Simulation summary

crystal & symmetry & case & experiment & functional & remark & result \\
\hline
Pb$_{2}$O$_{3}$ & P2$_{1}$/c & - & - & r²SCAN+D3 & - & calculated band gap 1.4 eV \\
TlBa$_{2}$CuHgO$_{5}$ & I4mm & - & - & r2SCAN & - & crystallographic density D$_{x}$ 7.75 g/cm^3 \\
Al2SiO4(OH)2 & Pnma & - & - & PBE0 & - & calculated direct band gap 8.27 eV \\
Mg$_{8}$AgZn$_{2}$ & Immm & - & - & r2SCAN & - & first-neighbor distance r(Mg–Zn) 2.81 Å; first-neighbor distance r(Mg–Ag) 2.88 Å; d$_{NN}$(Mg–Mg) 2.97 Å \\
YZnPS & R-3m & - & - & r²SCAN+rVV10 & - & in-plane electron effective mass m*$_{ab}$ 0.29 m0; electron effective mass m$_{e}$* along the c direction 0.97 m0 \\
LiSrScF$_{6}$ & P$\bar{3}$1c & - & - & r2SCAN & - & calculated direct band gap 8.00 eV \\
SrZnOTe & P6$_{3}$mc & - & - & r2SCAN & - & root mean square atomic displacement (Te, ∥ c, 298 K) 0.098 Å; rms displacement of Te perpendicular to c at 298 K 0.100 Å \\
Sr$_{2}$CaGeN & P4/mmm & - & - & r²SCAN+rVV10 & - & net magnetic moment μ 0.0 μB/atom \\
LaAu$_{2}$In$_{2}$ & P4/nmm & - & - & r2SCAN & - & interband contribution to ε$_{2}$ at 3 eV 12; interband contribution to ε$_{2}$ at 5 eV 6.5 \\
Si & C2/m & +3.6% biaxial strain parallel to (010), zero out-of-plane strain & unstrained Si (diamond structure, Fd-3m): band gap 1.1 eV (0 K) & HSE06 & - & calculated band gap 1.2 eV \\
Pt$_{2}$Te$_{3}$ & R$\bar{3}$m & - & - & PBEsol + spin-orbit coupling & - & resistivity temperature coefficient α at room temperature 0.35 % per K; volume resistivity at 77 K 4.3 micro-ohm cm; 8 nm wire resistivity at room temperature along the best of three axes 39 micro-ohm cm; 300 K current-weighted mean free path of conduction electrons 12 nm; Drude lifetime τ$_{D}$ at room temperature 18 fs; κ$_{e}$ (Wiedemann–Franz, 300 K) 33 W/mK \\
pyrite-type PtSb$_{2}$ & - & - & volume 22.28 Å³/atom (diffraction) & rev-vdW-DF2 & - & mean atomic volume 23 Å^3/atom \\
C5H5AgClN5O4 & P-1 & - & - & r²SCAN+rVV10 & - & Ag-site V$_{zz}$ -22.1 ×10²¹ V/m²; asymmetry parameter of the electric field gradient at Ag 0.17; Cl-site V$_{zz}$ 0.60 ×10²¹ V/m²; asymmetry parameter of the electric field gradient at Cl 0.09; magnitude of C$_{Q}$(Cl) 1.18 MHz; highest zero-field quadrupole resonance frequency of the Cl nuclei 0.590 MHz \\
Zr$_{2}$Ru$_{12}$P$_{7}$ & P$\bar{6}$ & - & - & r2SCAN & - & small-sphere absorption in water over the 400–700 nm range 9.6 μm²/μm³; small-sphere absorption in water over the 700–1350 nm range 2.9 μm²/μm³ \\
Ba$_{4}$Ga$_{3}$Si$_{20}$ clathrate & - & - & - & r2SCAN & - & Ga-site V$_{zz}$ 0.98 ×10²¹ V/m²; asymmetry parameter of the electric field gradient at Ga 0.00; magnitude of C$_{Q}$(Ga) 4.07 MHz; highest zero-field quadrupole resonance frequency of the Ga nuclei 2.04 MHz \\
zincite (ZnO) & - & defect pair of lithium at an interstitial site and a lithium-for-zinc substitution & - & HSE06 & Li_Zn probably holds its hole too weakly here & binding energy (E$_{F}$ = E$_{v}$ + E$_{g}$/2, positive = bound) 0.86 eV; binding energy (n-type limit, E$_{F}$ = E$_{c}$, positive = bound) 0.86 eV \\